r2SCAN run on tetragonal Ba2MgAg4Zn3 (P-4m2) finished: plasma frequency = 4.62 eV, rms Fermi velocity ⟨v_F²⟩^(1/2) = 6.46 ×10⁵ m/s, product of electrical resistivity ρ and carrier mean free path λ = 16.4 ×10⁻¹⁶ Ω m², ω_p,min = 4.24 eV, largest principal plasma frequency = 4.80 eV, product of resistivity and electron mean free path along the most favourable axis = 15.0 ×10⁻¹⁶ Ω m²
r2SCAN run on LaMg3Pt2 (Immm) finished: R(450 nm) = 48 %, R(550 nm) = 57 %, R(633 nm) = 62 %, R(650 nm) = 64 %
HSE06 run on cubic ScNbCo4 (F-43m), (110) in-plane biaxial strain of -1% finished: frequency of the lowest Γ-point optical mode (negative values denote imaginary frequencies) = 43.36 cm⁻¹
r2SCAN run on Sr3Ag2Ga4 (C2/m) finished: C_abs/V of a small sphere in water (400–700 nm) = 35 μm²/μm³, C_abs/V of a small sphere in water (700–1350 nm) = 5.4 μm²/μm³
r2SCAN run on tetragonal Mg3Zn2 (P4_2/mnm) finished: C_abs/V of a small sphere in water (400–700 nm) = 6.4 μm²/μm³, C_abs/V of a small sphere in water (700–1350 nm) = 1.9 μm²/μm³
r2SCAN+rVV10 run on monoclinic KLaSiSe4 (P2_1), absolute temperature 600 K finished: third-order anharmonic force in classically sampled thermal configurations as a percent of the harmonic force = 27, Γ_4ph as a percentage of Γ_total for heat-carrying phonons = 18, percentage of κ_lat carried by phonon coherences = 43
r2SCAN+rVV10 run on trigonal SrSmInBr6 (P-31c) finished: E_form = -1.88 eV atom⁻¹
r2SCAN run on BiPO4 (P21/m) (remark: without LO-TO splitting) finished: top zone-centre optical mode = 1065 cm⁻¹; vs experimental value: BiPO4 (P21/c): highest zone-centre phonon = 1076 cm⁻¹ (FTIR of powder)
r2SCAN run on tetragonal Yb2Au2Pb (P4/mbm) finished: ytterbium 5d occupation number per atom = 1.9, mean energy of the filled ytterbium 5d states measured from the Fermi level = -3.42 eV, ytterbium 4f occupation number per atom = 13.7, mean energy of the filled ytterbium 4f states measured from the Fermi level = -0.30 eV, gold 5d occupation number per atom = 9.6, mean energy of the filled gold 5d states measured from the Fermi level = -4.95 eV
HSE06 + spin-orbit coupling run on monoclinic Ba3Ag2S4 (C2/m), free holes finished: (S²σ/τ)_max at T = 300 K = 9.1 ×10¹⁰ W/(m K² s), (S²σ/τ)_max at T = 600 K = 23 ×10¹⁰ W/(m K² s), (S²σ/τ)_max at T = 900 K = 35 ×10¹⁰ W/(m K² s)
PBEsol run on tetragonal Li2TlPO4 (I-42m), -1% uniaxial deformation along [100] finished: calculated direct gap E_g,dir = 3.318 eV
r2SCAN run on tetragonal Ni6GaAs (P4/mmm) finished: average Bader charge of Ni = -0.05 e, average Bader charge of Ga = 0.45 e, average Bader charge of As = -0.12 e
r2SCAN and r2SCAN+rVV10 run on tetragonal BaSe3 (barium triselenide) (P-42_1m) (remark: signs depend on the cell's orientation) finished: purely electronic Pockels coefficient r63 = 0.55 pm/V, purely electronic Pockels coefficient r41 = 0.57 pm/V
r2SCAN run on orthorhombic Sr3In8 (Immm) finished: mean atoms-in-molecules (AIM) basin volume for Sr = 22.6 Å³, mean atoms-in-molecules (AIM) basin volume for In = 33.8 Å³
r2SCAN run on amorphous 83SiO2·10MgO·7SrO (remark: a learned potential made the glass) finished: static relative permittivity = 5.270
r2SCAN+U, scaled to measurement run on rhombohedral RbTlMgSnO4 (R3c) finished: Mn²⁺ luminescence energy from r2SCAN+U = 2.25 eV
r2SCAN + spin-orbit coupling run on BaAg2SnSe2S2 (C2), electrons (remark: The undoped crystal's own electrons and holes change the coefficient by 10 μV/K or more up to 10¹⁸ per cm³ at 900 K, and the second set's often at heavier doping and lower temperature too. Those values hang on the gap, and on giving electrons and holes the same relaxation time. r2SCAN usually makes a gap too narrow. HSE06 gives these bands a gap of 1.10 eV) finished: peak relaxation-time-normalized power factor at 300 K with S at least 100 μV K⁻¹ in absolute value = 2.3 ×10¹⁰ W/(m K² s), peak relaxation-time-normalized power factor at 600 K with S at least 100 μV K⁻¹ in absolute value = 6.2 ×10¹⁰ W/(m K² s), peak relaxation-time-normalized power factor at 900 K with S at least 100 μV K⁻¹ in absolute value = 12 ×10¹⁰ W/(m K² s)
r2SCAN run on monoclinic CaPtSi (P2_1/c) finished: shear modulus = 35.7 GPa, Young's modulus of elasticity = 90.6 GPa, Poisson's ratio = 0.27, ρ = 7.33 g/cm³, modulus of hydrostatic compression = 61.6 GPa, universal anisotropy index (5G_V/G_R + K_V/K_R − 6) = 0.85
r2SCAN+rVV10 run on rock salt-structured ZrC(110)–Ba(110) interface finished: separation between the metal and substrate slabs = 2.17 Å
r2SCAN+U run on monoclinic Rb2Cu3CrF12 (C2/m) finished: cell volume per atom = 14.7 Å³/atom
PBEsol run on trigonal Sc3Rh2 (P-3m1) (remark: without LO-TO splitting) finished: top zone-centre optical mode = 237 cm⁻¹
r2SCAN+rVV10 run on monoclinic SbTeAt (C2/m) finished: cell volume per atom = 36.9 Å³/atom
r2SCAN, from the elastic constants run on rhombohedral Sc3CrO6 (R-3) finished: longitudinal sound velocity v_l (polycrystalline average) = 8.61 km s⁻¹, S-wave velocity V_S of the polycrystalline aggregate = 4.58 km s⁻¹, Debye temperature θ_D calculated from elastic constants = 675 K
r2SCAN run on triclinic BaAg2AlF8 (P-1) finished: 11 component of the elastic stiffness tensor in Voigt notation = 91.1 GPa, 12 component of the elastic stiffness tensor in Voigt notation = 40.2 GPa, 13 component of the elastic stiffness tensor in Voigt notation = 44.7 GPa, 22 component of the elastic stiffness tensor in Voigt notation = 64.5 GPa, 23 component of the elastic stiffness tensor in Voigt notation = 36.2 GPa, 33 component of the elastic stiffness tensor in Voigt notation = 120 GPa